crystal  symmetry  system  measured  theory  remark  theoretical band-gap energy [eV]
ZnSe₀.₁₁₁Te₀.₈₈₉  F4̄3m, No. 216  disordered solid solution  -  hybrid DFT (HSE06)  -  2.2
GeMnSc  P6̄2m, No. 189  -  -  HSE12s  -  0.0
Cd₃Mg₂Se₅  Imm2, No. 44  -  -  hybrid DFT (HSE06)  -  2.2
Na6MgF8  Fm-3m  -  -  hybrid DFT (HSE06)  -  8.7
AgCrSrTe₃  P2₁/m, No. 11  -  -  hybrid DFT (HSE06)  -  0.5
Cl₈Li₃MnNa₃  R3̄m, No. 166  -  -  r2SCAN+U  -  4.7
Ag₄Co₃Cu  P2/m, No. 10  +1.5% biaxial strain in (001), no Poisson relaxation  -  DFT (PBEsol)  -  0.0
BSe  P-3m1  -  -  r2SCAN+rVV10  -  2.1
HfNb₄Ta₄V  P1̄, No. 2  -  -  DFT-LDA  -  0.0
AlInN₃Sc  C2/c, No. 15  (010) surface, d_slab = 14.0 Å  -  HISS  -  1.1
NaO₄ScSn  Pmc2₁, No. 26  -  -  hybrid DFT (HSE06)  -  4.5
CaMg₇O₁₂Zn₄  P3m1, No. 156  -  -  r2SCANh  -  4.6
AuTe₄V  P2/m, No. 10  -  -  hybrid DFT (HSE06)  -  0.0
C  Cmcm  -  C (phase not stated): band gap = 5.5 eV (293 K, insulating carbon)  HSE06@PBE  -  4.0
Cl₈MnNaPb₂  P2/m, No. 10  -  -  hybrid DFT (HSE06)  -  0.0
DyPrRb₂Te₄  P2/m, No. 10  -  -  hybrid DFT (HSE06)  4f levels left out  1.9
GaPSe₂Y₄  P2/m, No. 10  -  -  DFT (r2SCAN)  -  0.0
Ag₂GeS₃  Cm, No. 8  -  Ag2GeS3 (Cmc21): band gap = 1.98 eV (optical absorption edge)  DFT (r2SCAN)  -  0.1
Cs₂LiNaSe₂  Ibam, No. 72  -  -  hybrid DFT (HSE06)  -  3.3
LiO₄ScZn₂  I4̄2m, No. 121  with the lattice vectors of LiZn₂AlO₄  -  DD-RSH-CAM  -  6.5
CsI₃Zn  Cmc2₁, No. 36  -  -  hybrid DFT (HSE06)  -  4.2
PSiSn₂Te₂  P4̄m2, No. 115  -  -  hybrid DFT (HSE06)  -  0.0
AlInScZr  I4/mmm, No. 139  -  -  DFT (r2SCAN)  -  0.0
RhZn2  I41/amd  -  -  DFT (r2SCAN)  -  0.0
Br₂OSr₂  Ibam, No. 72  -  -  WC  -  3.4
F₁₂HgPd₄  I4/mmm, No. 139  -  -  hybrid DFT (HSE06)  -  0.1
Rb2Yb2SbAs  P4mm  -  -  hybrid DFT (HSE06)  -  1.6
PtYb  Pm3̄m, No. 221  under biaxial strain of +1.2% in the (111) plane  -  DFT (r2SCAN)  -  0.0
Mn₃O₄Sr  P4̄3m, No. 215  -  -  hybrid DFT (HSE06)  -  2.2
CsF₆NaSe  P312, No. 149  -  -  hybrid DFT (HSE06)  -  5.8
Al₂Ga₃P₄Sb  Imm2, No. 44  under biaxial strain of +4.5% in the (001) plane  -  MN15  -  2.5
CaIn₂LaPt₄  P6̄m2, No. 187  (112̄0) surface, d_slab = 6.9 Å  -  hybrid DFT (HSE06)  -  0.0